DFT results

We ran PET-MAD, harmonic, on a structure that the potential relaxed and DFT didn't on Y2Mg4C3Se in P-3m1 (at: M) and found that its lowest optical phonon at Γ (negative if imaginary) by a learned potential is 97 cm⁻¹, its highest phonon at Γ without the LO shift by a learned potential is 529 cm⁻¹, its lowest phonon among the waves that double the cell (negative if imaginary) by a learned potential is 58 cm⁻¹, its most imaginary phonon (negative, or 0 if there is none) by a learned potential is 0 cm⁻¹, its top of the phonon spectrum by a learned potential is 564 cm⁻¹ and its mean phonon frequency by a learned potential is 298 cm⁻¹.
We ran a learned potential, harmonic, on a structure that the potential relaxed and DFT didn't on NdFeO3 in Pnma and found that its lowest optical phonon at Γ (negative if imaginary) by a learned potential is 88 cm⁻¹, its highest phonon at Γ without the LO shift by a learned potential is 698 cm⁻¹, its lowest phonon among the waves that double the cell (negative if imaginary) by a learned potential is 64 cm⁻¹, its most imaginary phonon (negative, or 0 if there is none) by a learned potential is 0 cm⁻¹, its top of the phonon spectrum by a learned potential is 698 cm⁻¹ and its mean phonon frequency by a learned potential is 320 cm⁻¹. Experiment gives it a highest zone-centre phonon of 647.5 cm⁻¹ (single crystal, 300 K, polarized Raman).
When Sr2(O2)F2 in C2/m is calculated with a learned potential, harmonic, on a structure that the potential relaxed and DFT didn't, the lowest optical phonon at Γ (negative if imaginary) by a learned potential is 96 cm⁻¹, the highest phonon at Γ without the LO shift by a learned potential is 848 cm⁻¹, the lowest phonon among the waves that double the cell (negative if imaginary) by a learned potential is 64 cm⁻¹, the most imaginary phonon (negative, or 0 if there is none) by a learned potential is 0 cm⁻¹, the top of the phonon spectrum by a learned potential is 852 cm⁻¹ and the mean phonon frequency by a learned potential is 259 cm⁻¹.